DFT results

PBEsol + spin-orbit coupling gives epsilon-Ag3Sn [Pmmn] a highest phonon energy of 20 meV.
r2SCAN predicts that ScSe [P6_3/mmc] (spin-orbit: if heavy) has a phonon-limited resistivity at 300 K along the best direction in r2SCAN, with any correction for spin-orbit coupling of 23.27 μΩ cm, a ratio of the highest to the lowest resistivity by direction in r2SCAN, with any correction for spin-orbit coupling of 1.94, a phonon-limited resistivity at 77 K by Ziman's formula of 4.77 μΩ cm, a rise of the phonon-limited resistivity with temperature at 300 K in r2SCAN, with any correction for spin-orbit coupling of 0.369 % per K, a Drude lifetime of the electrons at 300 K in r2SCAN, with any correction for spin-orbit coupling of 11.1 fs and a plasma energy in r2SCAN, with any correction for spin-orbit coupling of 3.59 eV.
r2SCAN gives Y2Sc2Si2C [I4/mmm] an interband ε2 (0.5 eV) of 20, an interband ε2 (0.75 eV) of 19, an interband ε2 (1 eV) of 17, an interband ε2 (1.25 eV) of 20, an interband ε2 (1.5 eV) of 18 and an interband ε2 (2 eV) of 20.
r2SCAN gives Ti2RuZn [P4/mmm] (-2% uniaxial strain along [001]) a density of states within about 0.2 eV of the Fermi level of 0.394 states/eV per atom, a mean Fermi velocity of 3.472 10⁵ m/s, an energy relative to the unstrained cell of 2.474 meV/atom and a uniaxial stress, positive in tension of -2.768 GPa.
PBEsol gives NiIrSi [Pnma] a bulk modulus of 260 GPa.
r2SCAN gives Sr3PdIn3Sn2 [P-62m] a field gradient Vzz (Sn) of -26.5 ×10²¹ V/m² and a field gradient's asymmetry (Sn) of 0.00.
r²SCAN+rVV10 gives AgC2N3 [P3121] a mean Bader basin volume (Ag) of 20.0 Å³, a mean Bader basin volume (C) of 6.2 Å³ and a mean Bader basin volume (N) of 15.9 Å³.
r²SCAN+rVV10 predicts that Rh2AsTe [P4mm] has an interband ε2 (0.5 eV) of 11, an interband ε2 (0.75 eV) of 13, an interband ε2 (1 eV) of 14, an interband ε2 (1.25 eV) of 12, an interband ε2 (1.5 eV) of 9.1 and an interband ε2 (2 eV) of 15.
r²SCAN+rVV10 predicts that Rb3AcU2Se6 [C2/m] has a cohesive energy of 4.65 eV/atom, a density of 5.90 g/cm³ and a formation energy with spin-orbit coupling of -1.742 eV/atom.
rVV10 predicts that C26H10F2N4S2 [P-1] (at 4 GPa) (remark: doubtful: the cell isn't fully relaxed) has a hole mass (harmonic mean over directions) of 1.209 m_e.
r2SCAN predicts that CsMgAsO4·6H2O [F-43m] has an electrons per atom (filled shells, Cs 5p) of 6.0, a band centre from the valence band top (filled shells, Cs 5p) of -6.28 eV, an electrons per atom (filled shells, H 1s) of 0.4, a band centre from the valence band top (filled shells, H 1s) of -6.41 eV, an electrons per atom (filled shells, As 4s) of 0.5 and a band centre from the valence band top (filled shells, As 4s) of -7.75 eV.
r²SCAN+U gives Li2RaMnV2O8 [P-3] a Curie Weiss temperature of -2.4 K.
r2SCAN predicts that Ba3Sc2O6 [I4/mmm] (remark: without LO-TO splitting) has a top optical phonon of 637 cm⁻¹.
rVV10+U predicts that an α-UO3(10-10) slab [P-3m1] (19.5 Å film) has a surface energy of 0.87 J/m².
r²SCAN with HSE06 band edges gives P-site Se in B6P [R-3m] (remark: further charges may be stable) a transition level above valence band (+1/0) of 2.10 eV and a transition level below conduction band (+1/0) of 1.12 eV.
r2SCAN gives Hf3Zr3ZnSb2 [P-62m] a bulk modulus of 122 GPa.
r²SCAN+rVV10 predicts that CdInPuBr6 [P-31c] has an energy above hull of 51 meV/atom, a cohesive energy of 3.17 eV/atom, a density of 5.01 g/cm³ and a formation energy with spin-orbit coupling of -1.308 eV/atom.
Measurements on Ag3Mg (Pm-3m) find a = 4.109 Å (diffraction). r2SCAN gives L12 Ag3Mg a density of 8.258 g/cm³, a mean distance to the nearest neighbour of 2.914 Å, a lattice constant a of 4.120 Å and a mean distance from the Mg site to its 12 nearest neighbours of 2.914 Å.
r2SCAN gives LaMgAuP2 [P3m1] (at 300 K) a lattice thermal conductivity of 1.7 W/(m K), an isotopically pure lattice thermal conductivity of 1.7 W/(m K), a lattice thermal conductivity in 100 nm grains of 1.2 W/(m K), a lattice thermal diffusivity of 0.96 mm²/s, an isochoric heat capacity of 1.76 MJ/(m³ K) and a heat capacity weighted anharmonic linewidth percent of frequency of 5.3.
r2SCAN predicts that a neutral H interstitial in InAl3P4 [Pm] (32-atom cell, from the pure elements) has a defect formation energy of 1.84 eV.
r²SCAN + spin-orbit coupling predicts that electrons as charge carriers in In2Te3 [I4_1md] has a Seebeck coefficient at 300 K (doping 1e+18 per cm³) of -508 μV/K, a Seebeck coefficient at 300 K (doping 1e+19 per cm³) of -312 μV/K, a Seebeck coefficient at 300 K (doping 1e+20 per cm³) of -138 μV/K and a Seebeck coefficient at 300 K (doping 1e+21 per cm³) of -41 μV/K.
r²SCAN+D4 gives La4S2TeSeH4 [C2/m] (remark: doubtful: it includes the strain energy of another functional's geometry) an energy of mixing from La2STeH2 and La2SSeH2 in the P-3m1 structure of 11.36 meV/atom.
r2SCAN gives Mg16PtZn12 [Cm] a plasma frequency of 4.08 eV, a rms Fermi velocity of 6.17 ×10⁵ m/s, a resistivity times mean free path of 20.0 ×10⁻¹⁶ Ω m², a lowest plasma frequency of 3.81 eV, a highest plasma frequency of 4.23 eV and a resistivity times mean free path along best axis of 18.8 ×10⁻¹⁶ Ω m².
HSE06 predicts that CuNiInF6 [P-31c] has a sizes of the largest moments within atomic spheres (Ni) of 1.75 μB.